DFT results

formula  space group  system  theory  remark  result  experiment
ordered In0.5Ga0.5Sb  #46  -  GGA-PBEsol  -  volume 31.4 Å³ per atom  -
potassium lutetium sulfide (KLuS2)  #166  -  GGA-PBEsol  -  volume 24.0 Å³ per atom  volume = 24.61 Å³/atom (301 K, diffraction)
TiRhCoAl  #99  -  PET-OMat-S (machine-learned potential)  -  formation energy -0.74 eV per atom  -
Mo2ZnN  #194  -  r²SCAN  -  net magnetic moment 0.00 μB per atom  -
Mg2Si  Fm-3m  +3% uniaxial strain along [001], other dimensions held  GGA-PBEsol  doubtful: the gap is so narrow that the bands may be crossed or inverted  calculated band gap 0.07 eV  unstrained Mg2Si (anti-fluorite, Fm-3m): band gap = 0.78 eV
TiPtAl2  #156  -  GGA-PBEsol  -  lowest optical phonon at the zone centre (negative if imaginary) 92.41 cm⁻¹  -
Ra2MgPoO6  #225  -  r²SCAN  -  net magnetic moment 0.00 μB per atom  -
ordered CsI0.5Br0.5  #123  -  GGA-PBE  -  volume 43.9 Å³ per atom  -
MnRhAs  #189  -  r²SCAN  -  spin polarisation of the current 0.0 %; lowest plasma frequency of any direction 2.30 eV; highest plasma frequency of any direction 2.68 eV; resistivity times mean free path 23.4 10⁻¹⁶ Ω m²; resistivity times mean free path, along the best axis 22.4 10⁻¹⁶ Ω m²; resistivity times mean free path, along the worst axis 25.5 10⁻¹⁶ Ω m²  -
beryllium-doped GaAs with a dopant concentration of 10^18.5 cm⁻³, grown at 520 °C and anion share 0.6  -  -  VASP (PBEsol)  -  log10 of the holes per cm³ 18.50; acceptor level 0.0202 eV; supersaturation -0.705 eV  -
MoSiC2  #115  -  MACE-MPA-0 (machine-learned potential)  -  lowest optical phonon at the zone centre (negative if imaginary) 206.1 cm⁻¹  -
BaGa2Te4  #66  temperature: 300, grain: 50  Boltzmann equation in r²SCAN  -  mean lattice thermal conductivity at 300 K by the Boltzmann equation in r2SCAN 1.56 W/(m K); lattice thermal conductivity in r2SCAN at 300 K in grains of 50 nm 1.0 W/(m K)  -
ScAuSi  #187  -  r²SCAN  -  density 8.46 g/cm³; energy above competing phases -58 meV/atom; cohesive energy 4.84 eV/atom; states at Fermi level 0.12 per eV per atom  -
AuPd2In  #164  -  GGA-PBE  doubtful  mean Fermi velocity 6.397 10⁵ m/s  -
CdMg4S5  R3m  -  SevenNet-0 (machine-learned potential)  -  lowest optical phonon at the zone centre (negative if imaginary) 41.66 cm⁻¹  -
Mo2AlB2  P4/mbm  (110) surface  RPBE  on the Mo side of (110), nearest to B and Mo  energy of N2's fragments side by side in RPBE -1.96 eV  -
BaSrNb2O6  #123  -  r²SCAN, for the best-conducting or the mean polarisation  -  energy of the lowest plasmon for the best-conducting or the mean polarisation 2.18 eV  -
chromium sulfur bromide (CrSBr)  #59  atomically thin sheet, 1-layer-thick film  DFT-LDA  -  cleavage energy 0.20 J/m²  -
Gd4N2S3  #12  -  r²SCAN  -  shear modulus 44 GPa; Young's modulus 112 GPa  -
chalcopyrite CuAlS2  I-42d  temperature: 300, mass of: Al, mass: 69.7  Boltzmann equation in r²SCAN, with Al's mass set to 69.7  -  share of the lattice thermal conductivity that is tunnelling between modes at 300 K by the Boltzmann equation in r2SCAN, with one element's mass changed 1 %; share of the heat-carrying phonons' scattering that is by four-phonon collisions at 300 K by the Boltzmann equation in r2SCAN, with one element's mass changed 15 %; free path beyond which half of the heat is carried at 300 K by the Boltzmann equation in r2SCAN, with one element's mass changed 188.2 nm  -
Ba3GaSnH5  #160  -  DD-RSH-CAM with spin-orbit coupling  -  calculated excess of the least direct gap over the band gap by DD-RSH-CAM 0.61 eV  -
CdZn2Te3  #119  -  Stillinger-Weber (force field)  -  volume 30.2 Å³ per atom  -
MgNi4P2  #136  -  r²SCAN+rVV10  -  density 6.38 g/cm³; cohesive energy 4.65 eV/atom; states at Fermi level 0.457 per eV per atom  -
CaLa4Ti4O15  #165  -  r²SCAN  without LO-TO splitting  highest zone-center phonon frequency 780 cm⁻¹  -